HSE06+D3 run on spinel cadmium selenochromite in Fd-3m, cubic (remark: D3 may have made this false) finished: TD = 264 K [observed: Debye temperature = 237 K (polycrystal, calorimetric, low-temperature heat capacity)]
DFT-HSE06 run on Cr4USe8 in R-3m, rhombohedral finished: computed VBM–CBM gap = 0.7 eV
HSE06 + spin-orbit coupling run on LaWBO6 in P21, electrons finished: (PF/τ)_max (300 K) = 12 ×10¹⁰ W/(m K² s), (PF/τ)_max (600 K) = 23 ×10¹⁰ W/(m K² s), (PF/τ)_max (900 K) = 32 ×10¹⁰ W/(m K² s)
r²SCAN + spin-orbit coupling run on cubic perovskite rubidium lead trichloride in Pm-3m, cubic finished: intrinsic carrier concentration at 600 K = 2.3e+14 cm^-3, intrinsic carrier concentration at 900 K = 1.4e+16 cm^-3